Calculations on PrCoC2 (Cc) with r2SCAN yield a B$_0$ of 165 GPa.
With PBEsol, we obtain for Pt$_2$Ga (No. 194) a B$_0$ of 226 GPa.
With r2SCAN+U, we obtain for FeInF$_6$ (No. 163) a B$_0$ of 45 GPa.
Calculations on V$_3$W$_5$ (No. 123) with r2SCAN yield a B$_0$ of 274 GPa.
With r2SCAN, we obtain for Zr$_3$PdZn$_8$ (No. 160) a B$_0$ of 121 GPa.
Calculations on Y$_2$Sb (No. 139) with r2SCAN+rVV10 yield a B$_0$ of 63 GPa.
With r2SCAN+rVV10, we obtain for Nb$_2$Fe$_3$Ge (No. 194) a B$_0$ of 180 GPa.
Experiment gives Ti2AlN (P63/mmc) a bulk modulus of 169 GPa (powder, synchrotron X-ray diffraction in a diamond anvil cell to about 50 GPa). With revTPSS, we obtain for Ti$_2$AlN MAX phase a B$_0$ of 166 GPa.
With r2SCAN, we obtain for CaPtIn$_2$ (No. 63) a B$_0$ of 75 GPa.
Calculations on Ti4VGe3 (P6322) with r2SCAN yield a B$_0$ of 145 GPa.
Calculations on half-Heusler MgPtSb (F-43m) with r2SCAN+rVV10 yield a B$_0$ of 109 GPa.
With r2SCAN, we obtain for Na$_2$BaMg(PO$_4$)$_2$ (No. 147) a B$_0$ of 88 GPa.